First-principles data

When C8H8N2Br2 (C2/m) is calculated with HSE06, the theoretical energy band gap is 5.12 eV. We ran SCAN0 on silicon tetrabromide (C2/c) (8 GPa) and found that its theoretical energy band gap is 6.19 eV. When Sn3Ag6Ge4Si3P12 (R3) is calculated with HSE06, the theoretical energy band gap is 0.55 eV. Measurements on N2 (Pa-3) find an optical gap of 8.5 eV (film, 6 K, VUV absorption). When nitrogen (R-3c) is calculated with HSE06, the theoretical energy band gap is 9.72 eV. We ran HSE06 on V3RbF9 (P6/mmm) and found that its theoretical energy band gap is 0.00 eV. When MgAs2 (I4122) (2 GPa) is calculated with DD-RSH-CAM, the theoretical energy band gap is 1.46 eV. We ran HSE06 on PtHfS3Te (P3m1) (+4.5% [0001] uniaxial strain, lateral dimensions fixed) and found that its theoretical energy band gap is 0.82 eV. We ran HSE06 on CuAgRb2Cl4 (Fddd) and found that its theoretical energy band gap is 3.53 eV. In experiments on Al0.8Sc0.2N (alloy, P63mc), the band gap is 5.0 eV (film, absorption edge from spectroscopic ellipsometry). We ran MS0 on ScAl4N5 (I-4m2) and found that its theoretical energy band gap is 3.06 eV. When AlAgRb2As2 (Ibam) is calculated with HSE06, the theoretical energy band gap is 1.38 eV. When PaCaK2S4 (P2/m) is calculated with r²SCAN+rVV10, the theoretical energy band gap is 0.74 eV. We ran HSE06 on Pr2CaB10O19 (C2) (remark: 4f levels left out) and found that its theoretical energy band gap is 7.53 eV. We ran HSE06 on C12H14O4S3 (P-1) and found that its theoretical energy band gap is 3.39 eV. We ran MS2 on Ge3Sn8C (P3m1) (ε_biax = -3% in the (0001) plane) and found that its theoretical energy band gap is 0.00 eV. When a (001) film of LaCoGe2 (about 8 Å thick, with Ni for the outermost Co) is calculated with r2SCAN, the theoretical energy band gap is 0.00 eV. When Ni3TiGe2 (P63/mmc) (-2.4% [0001] uniaxial strain, lateral dimensions fixed) is calculated with r2SCAN, the theoretical energy band gap is 0.00 eV. We ran PBEsol on CuNaS (F-43m) and found that its theoretical energy band gap is 0.18 eV. When InAuNi2 (P4/mmm) is calculated with r2SCAN, the theoretical energy band gap is 0.00 eV. When CeLaSbBr2 (P3m1) is calculated with HSE06, the theoretical energy band gap is 0.00 eV. We ran r2SCAN on CrEr2S4 (Pca21) (remark: 4f levels left out) and found that its theoretical energy band gap is 0.29 eV. When VNpBaO6 (P312) is calculated with HSE06, the theoretical energy band gap is 2.43 eV. When NiFeHf2As2 (I-42d) is calculated with HSE06, the theoretical energy band gap is 1.22 eV. We ran OFR2 on rhombohedral scandium fluoride (R-3c) and found that its theoretical energy band gap is 6.65 eV. When tellurium disulfide (R-3m) is calculated with DD-r²SCANH with spin-orbit coupling, the theoretical energy band gap is 0.66 eV. When Pb2BaTe3 (P-3m1) (ε_biax = +0.5% in the (0001) plane) is calculated with HSE06, the theoretical energy band gap is 1.78 eV. When ThCr2Si2-type SrCo2Si2 (I4/mmm) (-1% biaxial strain in the (001) plane) is calculated with r2SCAN, the theoretical energy band gap is 0.00 eV. We ran revTPSS on SnGeSe2 (Cm) and found that its theoretical energy band gap is 0.97 eV. When CdZnSn2Te4 (P3m1) ((1,1) superlattice) is calculated with optPBE-vdW, the theoretical energy band gap is 0.32 eV. Experiment gives SrGeO3 (cubic perovskite, Pm-3m) a band gap of 2.8 eV. When strontium germanate (P21/c) is calculated with r2SCAN, the theoretical energy band gap is 4.03 eV. We ran optB88-vdW on Tl2YScTe3S (Pm) and found that its theoretical energy band gap is 0.72 eV. Measurements on unstrained LiO (P63/mmc) find an optical gap of 3.0 eV (powder, 295 K, UV/Vis diffuse reflectance). When lithium peroxide (P-6m2) (+3% shear deformation between [0001] and [11-20]) is calculated with r²SCAN0, the theoretical energy band gap is 5.29 eV. When Cr13Mn2S20 (P-1) is calculated with r2SCAN, the theoretical energy band gap is 0.00 eV.